{"formula": "cubic Sr3SbCl3", "sg": "Pm-3m", "xc": "HSEsol", "computed lowest direct bandgap [eV]": 2.30, "computed band gap with SOC [eV]": 2.13, "calculated density [g/cc]": 3.38, "ΔE vs. competing phases [meV atom⁻¹]": 95}
{"formula": "hexagonal AgK5As2", "sg": "P63/mmc", "xc": "r²SCAN+rVV10", "V/N [Å³/atom]": 34.0}
{"formula": "rhombohedral BiYTe3", "sg": "R3m", "xc": "r²SCAN+rVV10", "calculated density [g/cc]": 6.55, "ΔE vs. competing phases [meV atom⁻¹]": 26, "cohesive energy [eV atom⁻¹]": 3.83, "measured": "BiYTe3 (Bi2Te2S type, R-3m): density = 6.7 g/cm³ (X-ray density)"}
{"formula": "LaH3", "sg": "Fm-3m", "xc": "DFT (PBEsol)", "remark": "without LO-TO splitting", "ω_max(Γ) [cm⁻¹]": 961}
{"formula": "TiSiN", "sg": "I41md", "xc": "DFT (PBEsol)", "wavenumber of the lowest-lying optical phonon at the Brillouin zone centre (negative if imaginary) [cm⁻¹]": -135.9}
{"formula": "Pt3Ni5Si8", "sg": "Pm", "case": "neutral Ni vacancy (site 4 of 5), 32-atom cell", "xc": "DFT (PBE)", "density of electronic states g(E) within roughly 0.4 eV on either side of the Fermi level [states/eV per atom]": 0.304}
{"formula": "matlockite-type SrFCl", "xc": "GLLB-SC", "electron effective mass m* [m_0]": 0.57}
{"formula": "rhombohedral Sr2TlSbO6", "sg": "R-3", "xc": "DFT (r2SCAN)", "calculated density [g/cc]": 7.07, "ΔE vs. competing phases [meV atom⁻¹]": 14, "cohesive energy [eV atom⁻¹]": 4.64}
{"formula": "cubic BaF2", "sg": "Fm-3m", "case": "at 10 GPa", "xc": "PBEsol+D3(BJ)", "remark": "doubtful", "mh* (harmonic average over directions) [m_0]": 2.746}
{"formula": "Mn2RuPt3Zn2", "sg": "P4/mmm", "xc": "DFT (r2SCAN)", "formation energy from the elements [eV atom⁻¹]": -0.49}
{"formula": "In2AlSb2As", "sg": "P3m1", "case": "(11-20) surface, 11.1 Å film", "xc": "DFT-LDA", "E_vac − E_CBM [eV]": 4.23}
{"formula": "cubic TlMgLi2", "sg": "Fm-3m", "xc": "DFT-LDA", "V/N [Å³/atom]": 17.6, "measured": "volume = 19.68 Å³/atom (diffraction)"}
{"formula": "orthorhombic NiHfSc", "sg": "Fmmm", "xc": "DFT (PBE)", "V/N [Å³/atom]": 18.4}
{"formula": "CaWO4", "sg": "I41/a", "xc": "DFT (PBE)", "calculated density [g/cc]": 5.90, "ΔE vs. competing phases [meV atom⁻¹]": -123, "cohesive energy [eV atom⁻¹]": 6.46, "measured": "density = 6060 kg/m³"}
{"formula": "tetragonal Ca9Si3Sb2", "sg": "I-4m2", "xc": "DFT (r2SCAN)", "net magnetization [Bohr magnetons per atom]": 0.00}
{"formula": "cubic NaCs2SbBr6", "sg": "Fm-3m", "xc": "r²SCAN+rVV10", "net magnetization [Bohr magnetons per atom]": 0.00}
{"formula": "tetragonal PtLaSi3", "sg": "I4mm", "xc": "DFT (PBEsol)", "calculated density [g/cc]": 7.72, "density of states at the Fermi level [per eV per atom]": 0.29}
{"formula": "Rb2Np3O10", "sg": "I4/mmm", "xc": "DFT (r2SCAN)", "calculated density [g/cc]": 7.56, "cohesive energy [eV atom⁻¹]": 5.61}
{"formula": "monoclinic PCl9", "sg": "C2", "xc": "r²SCAN+D4", "calculated density [g/cc]": 1.88, "ΔE vs. competing phases [meV atom⁻¹]": 12}
{"formula": "RbTiI3", "sg": "Pnma", "xc": "r²SCAN+U", "remark": "the magnetic order is undecided", "maximum local magnetic moment [μ_B]": 1.73, "volume magnetization μ0M [T]": 0.11, "energy of the lowest non-ferromagnetic order relative to the ferromagnetic state [meV per magnetic atom]": 0.0}
{"formula": "monoclinic SnGeSi4O12", "sg": "C2", "xc": "DFT (PBEsol)", "formation energy from the elements [eV atom⁻¹]": -2.41}
{"formula": "trigonal TaTiN2", "sg": "P-3m1", "xc": "MACE-MPA-0 (machine-learned potential)", "wavenumber of the lowest-lying optical phonon at the Brillouin zone centre (negative if imaginary) [cm⁻¹]": 138.7}
{"formula": "cubic WV", "sg": "Pm-3m", "xc": "DFT (PBEsol)", "calculated density [g/cc]": 13.75, "average nearest-neighbour interatomic distance [Å]": 2.641, "mean V–neighbor distance (8 nearest neighbors) [Å]": 2.641, "mean W–neighbor distance (8 nearest neighbors) [Å]": 2.641}
{"formula": "tetragonal CuK2F5", "sg": "P4/mmm", "xc": "DFT (r2SCAN)", "net magnetization [Bohr magnetons per atom]": 0.00}